DFT results

| formula | symmetry | method | cell volume per atom [Å3/atom] | experimental value |
|---|---|---|---|---|
| La2AlGe2 | C2/c | DFT-r2SCAN | 25 | - |
| C4 Nb1 V5 | P4/m, tetragonal | DFT-PBEsol | 10 | - |
| La3Pt2Ga3 | Cmcm | DFT-r2SCAN | 24 | - |
| I6 In1 K2 Na1 | R3, rhombohedral | r2SCAN+rVV10 | 40 | - |
| Fe1 Mn1 Zn4 | P4/mmm, tetragonal | DFT-HSE06 | 14 | - |
| Nb1 O4 Zr1 | C2/m, monoclinic | r2SCANh | 14 | - |
| NbIrNiAl | P42/mmc | DFT-PBEsol | 14 | - |
| B2 Ge1 Mg1 O6 | R-3, rhombohedral | SevenNet-0 (machine-learned potential) | 9 | - |
| Ca2 O4 Sn1 | Pbam, orthorhombic | r2SCAN+rVV10 | 13 | volume 13.02 Å³/atom (diffraction) |
| Al1 Pt1 Rh1 | I4mm, tetragonal | DFT-r2SCAN | 14 | - |
| B2 Cr1 Ir2 Ti1 | P-62m, hexagonal | DFT-r2SCAN | 11 | - |
| Ti2NbIn | Cmmm | DFT-r2SCAN | 18 | - |